* Ti6Co5Pt (Immm): r²SCAN with spin–orbit coupling net spin magnetization 0.42 T
* Sn(CH<sub>3</sub>)<sub>2</sub>(SCN)<sub>2</sub> (Pmmn): r²SCAN+rVV10 effective mass of electrons 1.40 m₀
* Cu<sub>3</sub>Sn intermetallic (Pm-3m): r2SCAN meta-GGA atomic volume 14.0 Å³/atom; vs observed: Cu3Sn (Cmcm): volume = 14.28 Å³/atom (293 K, diffraction)
* In3GaO6 (R-3): r²SCAN's bands fitted to HSE06's (with spin-orbit coupling) HSE06+SOC band gap of the bands used 2.99 eV
* ScNi<sub>4</sub>Ga intermetallic (Cmmm): r²SCAN+rVV10 computed VBM–CBM gap 0.00 eV
* RuIr intermetallic (Pmma): r2SCAN meta-GGA shear modulus 175 GPa, tensile modulus 451 GPa, lateral contraction ratio ν 0.29, ρ 17.6 g/cc, hydrostatic bulk modulus 361 GPa, universal anisotropic index 0.48
* nickel copper silicide (NiCu<sub>14</sub>Si) (Amm2): r2SCAN meta-GGA nearest-neighbour Cu–Cu distance 2.49 Å, nearest-neighbour Ni–Si distance 2.50 Å
* Cs2Rb2Na8As3P (Fmm2): r2SCAN meta-GGA computed VBM–CBM gap 0.53 eV